Simulation summary

formula	symmetry	theory	remark	heat of formation [eV atom⁻¹]	expt.
LuBiF6	P312	DFT-HSE06	-	-3.2	-
hexagonal CdGeLu	P63mc, hexagonal	DFT-r2SCAN	doubtful: it includes the strain energy of another functional's geometry	-0.4	-
trigonal B2Li2O10Si3	P3121, trigonal	DFT-r2SCAN	-	-2.8	-
CsCl-type RuTi	-	DFT-r2SCAN	-	-0.9	formation enthalpy -154 kJ/mol, or -0.798 eV per atom (by calorimetry)